Calculated properties

formula; space group; system; functional; remark; result; expt.
GeS2; I-42d; biaxially strained by -1.2% in the (110) plane; MACE-MPA-0 (machine-learned potential); -; lowest optical phonon at the zone centre (negative if imaginary) 82.25 cm⁻¹; -
AuCa2P3Zn2; P63/mmc; -; HSE06 hybrid DFT; -; theoretical band gap 0.07 eV; -
AsHgISr; R-3m; -; r2SCAN+D3(BJ); -; volume 32.6 Å³/atom; -
F6KTl3; I4/m; -; HSE06 hybrid DFT; -; theoretical band gap 4.51 eV; -
Fe2InIrO6; P-3m1; -; r2SCAN meta-GGA; -; formation energy -1.42 eV/atom; -
Ga2S3; R-3m; -; r2SCAN+D4; -; "exfoliation energy 17.3 meV/Å²; exfoliation energy without the dispersion term 2.73 meV/Å²"; -
CaCo3Ga2; P6/mmm; -; r2SCAN meta-GGA; -; formation energy -0.18 eV/atom; -
TiAl (110) [P4/mmm] on top of BaAgP (10-10) [P63/mmc]; -; -; r2SCAN+rVV10; -; "shortest distance across 2.37 Å; interface dipole 0.610 eV"; -
Co5Ga6Mn; P4/mmm; -; r2SCAN, from the optical spectrum; -; plasma energy of the free electrons 4.13 eV; -
Ba8Au2Ga; Cm; -; r2SCAN meta-GGA; -; "resistivity times mean free path along worst axis 78.1 ×10⁻¹⁶ Ω m²; spin polarisation of current 32 %"; -
rutile O2Sn; P42/mnm; substitutional gallium impurity at the tin site paired with a substitutional nitrogen impurity at the oxygen site (Ga_Sn–N_O); HSE06 hybrid DFT; Ga_Sn–N_O(+3) has rearranged away from the named sites; binding energy (positive if they attract) (Fermi level at mid-gap) 1.31 eV; -
O6Pb2TiZr; Pm; -; r2SCAN shifted to the HSE06 gap; -; "refractive index at long wavelengths 2.35; electronic permittivity 5.54; refractive index at 589 nm 2.44; birefringence at long wavelengths 0.049; birefringence at 589 nm 0.059; Abbe number 22"; "PbZr0.5Ti0.5O3 (alloy, P4mm): refractive index 2.54 (film, ellipsometry at 633 nm); PbZr0.5Ti0.5O3 (perovskite, P4mm): electronic permittivity 5.64 (film, spectroscopic ellipsometry)"
CuGa5Se8; P-42m; -; r2SCAN meta-GGA; -; "hole mass (in the ab plane) 0.93 m_e; hole mass (along c) 16 m_e"; -
C15H19NO3; P21; -; r2SCAN+rVV10; -; "energy above hull 164 meV/atom; cohesive energy 4.78 eV/atom; density 1.38 g/cm³"; -
GaMgNO; Pca21; -; r2SCAN meta-GGA; -; bulk modulus 154 GPa; -
NbO12P2SSc; Cc; -; r2SCAN meta-GGA; -; theoretical least direct gap 3.07 eV; -